the study of a defect (r2SCAN, against HSE06's band edges) predicts that Ca on Bi's site in LaBiO3 in R3c has a formation energy of the defect with the Fermi level at mid-gap, under growth conditions that favour it of -0.59 eV.
r²SCAN gives gamma-nickel orthosilicate ((111) in-plane biaxial strain of +1.5%) (remark: without LO-TO splitting) an ω_max(Γ) of 821 cm-1. Experiment gives unstrained Ni2SiO4 (spinel, Fd-3m) a highest zone-centre phonon of 849 cm⁻¹ (Raman).
HSE predicts that B-doped type-A CoSi2/Si(111) interface (B on Si site) (1.95 x 10^14 cm^-2) (remark: another sort of site lies lower; a nearly equal site gives another shift; the contact is strongly strained; a lone dopant may differ; an idealized interface; the same calculation in r2SCAN failed its lab check) has an energy change on moving the impurity from the main interface site to a substitutional site in the silicon interior of 0.59 eV, an energy at the substitutional site in the third Si atomic layer relative to the main interface site of 0.00 eV, an E_rel (substitutional, Si atomic layer 2, main interface site = 0) of -0.03 eV and a dopant energy on the Si sublattice deep inside CoSi2, relative to the primary interface site of 0.84 eV.
r²SCAN predicts that BaZn5 in Cmcm has an average net Bader charge per Ba atom of 1.16 e and an average net Bader charge per Zn atom of -0.23 e.
r²SCAN gives Cu3NbTe3S in R3m a modulus of rigidity of 25 GPa and a Young's modulus of elasticity of 61 GPa.
r²SCAN predicts that Ni5Pt in P4/mmm has an average net Bader charge per Ni atom of 0.08 e and an average net Bader charge per Pt atom of -0.39 e.
r²SCAN gives Zn15PtO16 in Cm a maximum local magnetic moment of 0.95 μB and a magnetization of 0.06 T.
r2SCAN+rVV10 gives NiBSb2 in Cmmm a formation energy per atom of -0.06 eV per atom.
r2SCAN+rVV10 gives TlCuAsSe3 in P2_1/m a plasma frequency ωp of 2.06 eV, a Fermi-surface rms average of vF of 3.26 ×10⁵ m/s, a ρ0 × λ of 39.0 ×10⁻¹⁶ Ω m², a minimum plasma energy ħω_p of 1.02 eV, a max. plasma freq. of 2.56 eV and a resistivity × MFP along the best axis of 25.9 ×10⁻¹⁶ Ω m².
HSE gives the (100) facet of MgZn2S3 in Cmc2_1 (t_film = 17.4 Å) a theoretical smallest direct gap of 3.928 eV.
r2SCAN with HSE06 band edges gives an Y interstitial in SrY2O4 (strontium yttrium oxide) in Cmcm (in the growth regime where the defect forms most readily) (remark: further charges may be stable) an E_f(q = +3, EF = E_VBM) of -6.66 eV.
r2SCAN+rVV10 predicts that a-HfO2–ZrO2–Al2O3–SiO2 (71.6 mol% HfO2, 17.9 mol% ZrO2, 5.3 mol% Al2O3, 5.3 mol% SiO2) (remark: a learned potential made the glass) has a minimum thermal conductivity at 300 K (Cahill-Pohl model) of 0.98 W/(m·K), a Cahill-Pohl minimum thermal conductivity at high temperature of 1.1 W/(m·K), a longitudinal speed of sound of 5.05 km/s and a transverse sound velocity of 2.65 km/s.
r²SCAN gives Sr2Pt4AgGe3 in P-4m2 an electronic density of states at the Fermi level N(EF) of 0.45 per eV per atom.
r2SCAN+rVV10 predicts that a film of WSi2(001) on Pd3Sn(100) has a work of separation W_sep of 4.34 J m⁻², a closest atomic contact across the interface of 2.27 angstrom and a work function difference (WSi2 minus Pd3Sn) of -0.34 eV.
r2SCAN+rVV10 gives Fm-3m Al(100) on Pnma Sb2Se3(100) (remark: this method failed a lab check: work of separation) a work of separation W_sep of 0.792 J m⁻².
WC gives CoAg3Au3In5 in P3m1 a magnetization M of 0.14 μ_B/atom.